DFT results

compound	space group	system	method	remark	result	expt.
La2CaAs2	P4/mbm, tetragonal	-	r²SCAN+rVV10	-	Ca 3d projected DOS at the Fermi level (states/eV per Ca atom) 0.23; La 5d projected DOS at the Fermi level (states/eV per La atom) 0.44; La 4f projected DOS at the Fermi level (states/eV per La atom) 0.048; As 4s projected DOS at the Fermi level (states/eV per As atom) 0.003; As 4p projected DOS at the Fermi level (states/eV per As atom) 0.045	-
ZnMg2SrF8	Cmmm, orthorhombic	-	HSE06	-	high-frequency dielectric constant 2.03; refractive index (RI) 1.42; birefringence δ 0.023; normal-incidence reflectance below the band gap 0.031; optical polarizability 9.47 Å³ per formula unit	-
CsPuP2O8	P-3, trigonal	-	r2SCAN	-	convex hull distance ΔE_hull 38 meV/atom; crystal binding energy relative to isolated atoms 5.40 eV per atom; calculated density 4.50 g/cm^3; DFT+SOC formation energy -2.642 eV per atom	-
Fe3Al2Si3	P-1	neutral Si vacancy, site 2i at 0.28 0.04 0.53, Si-rich	r2SCAN	-	formation energy before geometry optimization 2.68 eV; net magnetic moment change Δμ 1.9 μ_B	-
Hf2RhAl3	P63/mmc	-	r2SCAN	-	ε″ (interband, 3 eV) 14; ε″ (interband, 5 eV) 8.3	-
AlTaB	Cmcm, orthorhombic	-	r2SCAN	-	electric field gradient Vzz at Ta -12.0 ×10²¹ V/m²; ηQ(Ta) 0.55; unsigned quadrupole coupling constant (QCC) of Ta 919 MHz; Ta NQR frequency ν_NQR (highest line) 191 MHz; electric field gradient Vzz at Al -0.89 ×10²¹ V/m²; ηQ(Al) 0.46	-
CuEr2Ge4O12	P-1, triclinic	-	r²SCAN+U	-	depth of the other spin channel's band edge below the valence band maximum 0.16 eV; spin splitting between the conduction band edges 1.11 eV	-
Ca2RhTiO6	P21/c	-	r2SCAN	-	rhodium 4d occupation number per atom 6.9; DOS-weighted average of E − EF over occupied Rh 4d states -3.54 eV; titanium 3d occupation number per atom 2.0; DOS-weighted average of E − EF over occupied Ti 3d states -4.22 eV; oxygen 2p occupation number per atom 5.0; DOS-weighted average of E − EF over occupied O 2p states -3.41 eV	-
IrNiCo2	I-4m2, tetragonal	-	r2SCAN	-	ηQ(Ni) 0.00	-
CoGaCrO4	P4122	at 300 K	r²SCAN+U	-	frequency below which phonons contribute 50% of κL 69 cm-1; frequency below which phonons contribute 90% of κL 126 cm-1	-
TiIn2MnO6	R3, rhombohedral	-	r²SCAN+U and HSE06	-	elastic stiffness constant C15 3.3 GPa	-
Pt6Y2P	R-3m, rhombohedral	-	r2SCAN	-	shear modulus of elasticity 65.5 GPa; Young modulus 176 GPa; Poisson coefficient 0.34; calculated density 14.6 g/cm^3; bulk modulus (K) 187 GPa; elastic anisotropy (universal index) 0.26	-
geikielite (MgTiO3)	R-3	interstitial O, in the growth that favours it most	r²SCAN with HSE06 band edges	further charges may be stable	formation energy (charge -2, Fermi level at VBM) 10.05 eV	-
Al6Ni2Co3Rh	I4/mmm, tetragonal	-	LDA	doubtful: it includes the strain energy of another functional's geometry	formation energy from the elements -0.73 eV per atom	-
pyroxene-type GaBiO3	-	-	r2SCAN	-	elastic stiffness constant C11 178 GPa; elastic stiffness constant C12 75.0 GPa; elastic stiffness constant C13 47.6 GPa; elastic stiffness constant C22 189 GPa; elastic stiffness constant C23 83.5 GPa; elastic stiffness constant C33 109 GPa	-
NiSrF6	R-3m, rhombohedral	V_{Ni}, in the growth that favours it most	r²SCAN with HSE06 band edges	further charges may be stable	formation energy (charge +1, Fermi level at VBM) 4.37 eV; formation energy (charge 0, Fermi level at VBM) 6.20 eV; formation energy (charge -1, Fermi level at VBM) 8.76 eV; formation energy (charge -2, Fermi level at VBM) 11.66 eV; formation energy (charge -3, Fermi level at VBM) 15.53 eV; formation energy (charge -4, Fermi level at VBM) 19.39 eV	-
CdZnSn2Sb4	I-4	-	r²SCAN+rVV10	-	electric field gradient Vzz at Cd -0.54 ×10²¹ V/m²; ηQ(Cd) 0.00; electric field gradient Vzz at Zn 0.186 ×10²¹ V/m²; ηQ(Zn) 0.00; unsigned quadrupole coupling constant (QCC) of Zn 0.549 MHz; Zn NQR frequency ν_NQR (highest line) 0.165 MHz	-
BaFeRuP2	I-4m2	-	r2SCAN	-	barium 5p occupation number per atom 6.0; DOS-weighted average of E − EF over occupied Ba 5p states -14.05 eV; iron 3d occupation number per atom 6.9; DOS-weighted average of E − EF over occupied Fe 3d states -2.55 eV; ruthenium 4d occupation number per atom 7.5; DOS-weighted average of E − EF over occupied Ru 4d states -3.15 eV	-
CsAgCmSe3	Cmcm, orthorhombic	-	r²SCAN+rVV10	-	formation energy from the elements -1.29 eV per atom	-
cubic HgCsCl3	Pm-3m, cubic	-	r2SCAN	-	bulk modulus B 34 GPa	-
PbXe3F18As2	C2/m, monoclinic	-	r²SCAN+rVV10	-	effective hole mass parallel to b 2.1 m_0; hole effective mass at 3° from the normal to the bc plane 2.8 m_0; effective hole mass along a direction tilted 3° from the c axis 5.3 m_0	-
ZrGeSeTe3	Cmc21, orthorhombic	-	r²SCAN+D3(BJ)	-	directionally averaged hole effective mass (harmonic mean) 0.518 m_0	-
CuCa2O3	Immm, orthorhombic	-	derived from displacements and Berry phases for the dielectric response (r²SCAN+U)	-	lowest polar transverse optical phonon frequency ωTO 169 cm-1	-
CuAgSe	Cmcm, orthorhombic	-	r2SCAN	-	electron DOS effective mass 0.49 m_0; Nc at 300 K 8.7e+18 cm^-3; energy distance from the lowest conduction band to the next 0.69 eV; hole effective mass 0.41 m_0; hole density-of-states effective mass 0.70 m_0; VB effective density of states at 300 K 1.5e+19 cm^-3	-
powellite (MoCaO4)	-	Ca_{i}, in the growth that favours it most	r²SCAN with HSE06 band edges	further charges may be stable	ΔHf (EF = E_VBM + Eg/2) 1.27 eV	-
(100) ordered CdSnSb0.5As1.5 surface	C2, monoclinic	terminated by half a layer of As, with CdSn beneath	r²SCAN+rVV10	-	outward relaxation of surface As atoms relative to the slab center 0.07 Å	-
ordered CdTe0.5Se0.25S0.25	I-42m, tetragonal	V_{S}	r²SCAN+rVV10 with HSE06 band edges	further charges may be stable	zero-phonon line energy E_ZPL for capture of an electron by the defect with charge +1 1.01 eV; mean phonon energy Eph for capture of an electron by the +1 charge state 11 meV; classical energy barrier to non-radiative electron capture by the defect in charge state +1 0.04 eV	-
BaTe3	Pmma	-	r²SCAN+rVV10	-	DOS at the Fermi level (SOC included) 0.12 per eV per atom	-
V2O5	Cmcm, orthorhombic	Li_{i}	HSE06	-	(+1/0) defect level above the top of the valence band 2.94 eV; (+1/0) defect level below the bottom of the conduction band 0.76 eV	-
Ba3Sb2O6	P-1, triclinic	-	HSE06	-	computed direct gap Eg^dir 3.81 eV	-
Ni5HfO4(BO3)2	Pnma	-	r²SCAN+U	-	cell volume per atom 9.8 Å^3/atom	volume 9.78 Å³/atom (diffraction)
SmOBr	P4/nmm, tetragonal	-	r²SCAN and r²SCAN+rVV10	-	high-frequency dielectric constant 4.19; ionic dielectric constant ε_ion 7.54; refractive index (RI) 2.05; birefringence δ 0.110; normal-incidence reflectance below the band gap 0.118; optical polarizability 7.55 Å³ per formula unit	-